DFT results

At the r2SCAN+rVV10 level, (ZnO)0.438(GeO2)0.312(WO3)0.208(In2O3)0.042 glass (remark: a learned potential made the glass; this method failed its lab check; its conductivities tend to be low) shows a κ_AF at 600 K of 0.680 W/m-K.
At the HSE06 level, wolframite-type indium orthoniobate shows a unit-cell parameter a of 4.843 angstrom, a b-axis length of 5.791 angstrom, a c of 5.140 angstrom and a cell angle beta (conventional cell) of 91.11 °. When InNbO4 (P2/c) is measured, a = 4.836, b = 5.771, c = 5.144 Å (powder X-ray diffraction, on the paper's own axes).
At the r²SCAN level, In6P5As in Pmm2 shows a lowest zone-center optical phonon frequency (negative if imaginary) of 46.49 cm-1, an isotropic average of the lattice thermal conductivity tensor at 300 K of 38.80 W/m-K and a direction-averaged lattice contribution to the thermal conductivity at 300 K with every element isotopically pure of 38.97 W/m-K.
According to r2SCAN-L, RuNiAl2 in P4/mmm has a DOS within ~0.4 eV of E_F of 0.271 states/eV per atom.
At the r2SCAN+rVV10 level, Fm-3m LiF(100) on F-43m SiGe(110) shows a work of separation of 0.196 J/m², a shortest film–substrate distance of 3.08 angstrom and an interfacial dipole shift of -0.257 eV.
According to HSE06+D3, rock-salt europium monotelluride (remark: without LO-TO splitting) has an ω_max(Γ) of 117 cm-1. Measurements on EuTe (Fm-3m) find a highest zone-centre phonon of 110 cm⁻¹ (at 5 K, by far-infrared transmission, on a film).
According to r²SCAN, DyCr2Ge2 in I4/mmm (remark: 4f moments left out) has a d ln μ/d ln V of the magnetic moment μ of 0.82 and a bulk modulus of elasticity of 94.6 GPa.
According to PET-MAD-S 1.6 (machine-learned potential), RbNaMgCdBi2 in Pmm2 has a cell volume per atom of 34 Å³ per atom.
At the r2SCAN+rVV10 level, PdBiSb in P21/m shows a NN Pd–Sb separation of 2.72 angstrom and a NN Pd–Bi separation of 2.84 angstrom.
At the PBEsol level, V2RuPt in Cmmm shows a bulk modulus of 269 GPa.
According to HSE06 + spin-orbit coupling, hole carriers in SrCuSF in P4/nmm has a (PF/τ)_max (300 K) of 18 ×10¹⁰ W/(m K² s), a (PF/τ)_max (600 K) of 32 ×10¹⁰ W/(m K² s) and a (PF/τ)_max (900 K) of 43 ×10¹⁰ W/(m K² s).
At the r²SCAN level, ZrPd2Si2 in Cmc21 shows an absorption cross section per unit volume of a small sphere in water from 400 to 700 nm of 16 μm²/μm³ and an absorption cross section per unit volume of a small sphere in water from 700 to 1350 nm of 5.5 μm²/μm³.